Simulation summary

1. Cr3Si-type Nb3Al: r²SCAN formation energy from the elements -0.23 eV per atom [experiment: formation enthalpy -77 kJ/mol (powder, 298 K, Knudsen effusion vapour pressure)]
2. Gd3NbO7 [Pnma]: r2SCAN shifted to the HSE06 gap static index of refraction (electronic only) 2.09, electronic contribution to the dielectric constant 4.35, refractive index n (λ = 589 nm) 2.13, optical birefringence (λ → ∞) 0.056, birefringence at a wavelength of 589 nm 0.063, νd 33
3. TaW2N3 [P31m]: r²SCAN volume per atom 12.1 A^3/atom
4. In2Ga3As3S3 [Pmm2], at 600 K: r2SCAN+rVV10 median MFP of heat-carrying phonons 14 nm, median group speed of heat-conducting phonon modes 1.9 km s⁻¹, median phonon scattering time for heat-carrying modes 9.0 ps